[r²SCAN+rVV10] ordered Sr3Sb0.5P1.5 in P2_1/m: formation energy = -1.27 eV per atom
[r2SCAN meta-GGA] LaAgOS in P4bm: maximum phonon frequency = 544 cm-1, average phonon wavenumber = 195 cm-1, Debye characteristic temperature from the first moment of the phonon spectrum = 375 K, largest gap in the vibrational density of states (VDOS) = 8 cm-1, vibrational zero-point energy = 36.4 meV/atom, cV(298 K) = 0.307 J/(g K)
[r²SCAN+D3(BJ)-ATM] TiO2(B), [001], [010] shear strain component = +0.75%: ε∞ (isotropic average) = 5.533, directionally averaged long-wavelength refractive index = 2.352 [lab value: unstrained TiO2 (phase not stated): refractive index = 2.71 (average index); unstrained TiO2 (rutile, P42/mnm): electronic permittivity = 7.3 (square of refractive index)]
[DFT (PBEsol)] ordered In0.5Ga0.5As0.5P0.5 in P-4m2: calculated band gap = 0.35 eV
[r²SCAN with spin–orbit coupling] TlCu3Se2 in C2/m (remark: The undoped crystal's own electrons and holes change the coefficient by 10 μV/K or more up to 10¹⁹ per cm³ at 300 K, up to 10²⁰ at 600 K and up to 10²⁰ at 900 K, and the second set's often at heavier doping and lower temperature too. Those values, of which some even have their sign reversed, hang on the gap, and on giving electrons and holes the same relaxation time. r2SCAN usually makes a gap too narrow. HSE06 gives these bands a gap of 0.62 eV): undoped electrical conductivity over relaxation time along the best-conducting direction at room temperature = 0.23 ×10¹⁸ per Ω m s, undoped electrical conductivity over relaxation time along the best-conducting direction at 600 K = 2.9 ×10¹⁸ per Ω m s, undoped electrical conductivity over relaxation time along the best-conducting direction at 900 K = 8.3 ×10¹⁸ per Ω m s, second-largest eigenvalue of the σ/τ tensor at zero doping and 300 K = 0.12 ×10¹⁸ per Ω m s, second-largest eigenvalue of the σ/τ tensor at zero doping and 600 K = 1.6 ×10¹⁸ per Ω m s, second-largest eigenvalue of the σ/τ tensor at zero doping and 900 K = 4.9 ×10¹⁸ per Ω m s
[r²SCAN+rVV10] CaY2Se4 in Cmcm: electron band mass = 0.56 m_0
[r²SCAN+rVV10] Y2ZrS5 in Cmcm: me* along a = 0.63 m_0, me*[001] = 1.8 m_0, b-axis electron effective mass = 2.1 m_0
[r²SCAN+rVV10] C17H15BrN2O2 in P-1: electron density-of-states effective mass = 13 m_0, CB effective density of states at room temperature = 1.2e+21 cm^-3, energy of the next conduction band above the lowest one = 0.05 eV, effective mass (holes) = 18 m_0, DOS effective mass m*_DOS (holes) = 9.3 m_0, 300 K effective density of valence-band states NV = 7.1e+20 cm^-3
[rVV10+SOC] NpI3 in Cmcm, 2D slab, 3 monolayers: surface electron affinity = 4.49 eV
[r²SCAN+rVV10] cubic Fe (110)/L12 ThRh3 (110) stack: ideal work of separation = 4.77 J/m2, shortest nearest-neighbor distance across the interface = 2.44 Å, work function difference (film minus the substrate) = 0.62 eV
[r2SCAN meta-GGA] LiInF4 in Pbcn, 300 K: lattice thermal conductivity κL of an individual 100 nm crystallite along the a axis = 3.5 W/(m·K), b-axis κph within one 100 nm crystallite = 1.5 W/(m·K), phonon thermal conductivity in the c direction inside one 100 nm grain = 3.0 W/(m·K)
[r²SCAN+U+rVV10] (10-11)-oriented TiBr2 surface in P-3m1, outermost layer Br, subsurface Ti, from the bulk band edges: surface electron affinity = 3.68 eV
[vdW-DF-cx] MgAg2SiSe4 in I-42m: average volume per atom = 25.5 A^3/atom
[r²SCAN with HSE06 band edges] Bi6Ti3TeO18 in P1, N at the O position (NO), Wyckoff site 1a, x = 0.39, y = 0.36, z = 0.41: ε(+/0) − Ev = 1.16 eV, Ec − ε(+/0) = 2.59 eV, ε(0/-) − Ev = 1.47 eV, Ec − ε(0/-) = 2.28 eV
[PBEsol+SOC] TiMnCoGa in F-43m, -2.4% biaxial strain in the (001) plane, other dimensions held: density of states within about 0.2 eV of the Fermi energy = 1.021 states/eV per atom, largest local spin magnetic moment μ_spin = 0.852 Bohr magnetons, highest atom-resolved orbital moment mL in absolute value = 0.041 Bohr magnetons
[HSE06 hybrid DFT] Ca3WO6 in R-3: frequency of the highest optical mode at Γ calculated with the HSE06 hybrid functional, neglecting LO–TO splitting = 828 cm-1, HSE06 IIR of the most intense line = 2882 km/mol per formula unit, HSE06 total integrated infrared absorption intensity per unit volume = 70.29 km/mol per Å³, fraction of the total IR intensity in the strongest line (HSE06) = 30 %, strongest IR-active phonon frequency from the HSE06 hybrid functional = 357 cm-1 [lab value: Ca3WO6 (P21/c): highest zone-centre phonon = 811 cm⁻¹ (powder, Raman)]
[r2SCAN meta-GGA] Cu5O2(PO4)2 in P-1: hole effective mass mh* at 30° from the b* axis = 2.4 m_0, effective mass of holes at 29° to the a-axis = 7.9 m_0
[r2SCAN meta-GGA] Nb4Tc2O17 in P321: formation energy = -2.32 eV per atom
[HSE06 hybrid DFT] LaMgIrSi2 in I-4m2: calculated band gap = 0.00 eV
[r2SCAN meta-GGA] Sc6IrO12 in R-3, 600 K: lattice thermal conductivity = 3.5 W/(m·K), isotopically pure lattice thermal conductivity = 3.5 W/(m·K), polycrystalline lattice thermal conductivity (100 nm grain size) = 2.9 W/(m·K), lattice contribution to the thermal diffusivity = 1.0 mm²/s, isochoric heat capacity Cv = 3.39 MJ/(m³ K), heat-capacity-weighted anharmonic phonon linewidth as a percentage of frequency = 5.2
[r²SCAN+rVV10] BaIrAs in P2_13 (remark: metallic, and in good metals electrons carry most of the heat): K/μ = 3.23, longitudinal wave velocity = 3.77 km s⁻¹, transverse sound velocity = 1.76 km s⁻¹, average sound velocity = 1.99 km s⁻¹, characteristic Debye temperature Θ = 203 K, minimum lattice thermal conductivity = 0.48 W/(m·K)
[r²SCAN+U] Ba2FeInO5 in Imma: ΔE_hull = 0.0 meV/atom, density = 6.10 g/cm3
[r2SCAN meta-GGA] Ca2PdSi3 in P6/mmm: Pd 4d orbital occupancy per atom = 9.5, normalized first moment of the occupied Pd 4d projected density of states about EF = -3.41 eV, Si 3p orbital occupancy per atom = 3.3, normalized first moment of the occupied Si 3p projected density of states about EF = -2.91 eV
[r2SCAN meta-GGA] Sr2LaIrO6 in P2_1/c: iridium site moment = 0.88 Bohr magnetons